Comparing methods with experiment: lattice constant a

EuZn2P2 (P-3m1)
- lab: 4.087 Å (300 K, powder XRD)
- calculated, B3LYP: 4.147 Å
- calculated, DFT-r2SCAN: 4.059 Å
- calculated, DFT-HSE06: 4.089 Å
- calculated, vdW-DF3-opt2: 4.055 Å
- calculated, rVV10: 4.113 Å
- calculated, PBE0: 4.086 Å
- calculated, DFT-PBEsol: 4.019 Å
- calculated, DFT-PBE: 4.087 Å

ZnCr2S4 (I41/amd)
- lab: 7.061 Å (tetragonally distorted spinel, 9 K, synchrotron X-ray powder diffraction)
- calculated, DFT-PBE: 7.097 Å

ThAl2 (P6/mmm)
- lab: 4.412 Å (C32)
- calculated, DFT-r2SCAN: 4.403 Å

RbAlF4 (P4/mmm)
- lab: 3.63 Å (H0_8)
- lab: 3.659 Å (diffraction)
- calculated, DFT-r2SCAN: 3.652 Å
- calculated, DFT-HSE06: 3.672 Å

CeIr3B2 (P6/mmm)
- lab: 5.52 Å (diffraction)
- calculated, DFT-PBEsol: 5.456 Å

LaMnSi (P4/nmm)
- lab: 4.181 Å
- calculated, r²SCAN+D3(BJ): 3.957 Å
- calculated, DFT-PBEsol: 3.982 Å
- calculated, DFT-PBE: 4.009 Å

Ruddlesden–Popper K2La2Ti3O10
- lab: 3.877 Å (Ruddlesden-Popper type)
- calculated, DFT-PBE: 3.908 Å

YbPdSb (F-43m)
- lab: 6.471 Å (diffraction)
- lab: 6.456 Å (X-ray diffraction)
- lab: 6.462 Å (MgAgAs type)
- calculated, DFT-r2SCAN: 6.574 Å

CsCl-type LuPd (Pm-3m)
- lab: 3.415 Å (CsCl type)
- lab: 3.422 Å (diffraction)
- calculated, DFT (LDA): 3.348 Å
- calculated, DFT-PBEsol: 3.392 Å
- calculated, r²SCAN+D4: 3.408 Å
- calculated, DFT-PBE: 3.446 Å
- calculated, DFT-HSE06: 3.442 Å
- calculated, BLYP: 3.494 Å
- calculated, DFT-r2SCAN: 3.423 Å
- calculated, PBE0: 3.442 Å

Cd2Re2O7 (Fd-3m)
- lab: 10.223 Å (α-pyrochlore)
- lab: 10.236 Å (phase I, cubic pyrochlore, 250 K, diffraction)
- lab: 10.219 Å (pyrochlore, single crystal, single-crystal X-ray diffraction)
- lab: 10.226 Å (cubic pyrochlore, 300 K, powder X-ray diffraction)
- calculated, DFT-PBEsol: 10.27 Å
- calculated, PBE0: 10.21 Å
- calculated, r²SCAN0: 10.16 Å
- calculated, DFT-r2SCAN: 10.23 Å
- calculated, r²SCAN+rVV10: 10.2 Å
- calculated, r²SCAN+D3: 10.21 Å
- calculated, DFT (LDA): 10.13 Å
- calculated, r²SCAN+D4: 10.23 Å

Heusler VNi2Al
- lab: 5.8 Å
- lab: 5.803 Å (experimental value quoted from da Rocha et al.)
- calculated, DFT-PBEsol: 5.73 Å
- calculated, DFT-r2SCAN: 5.748 Å

Heusler ZrNi2In
- lab: 6.288 Å
- calculated, DFT-r2SCAN: 6.271 Å
- calculated, DFT-PBEsol: 6.231 Å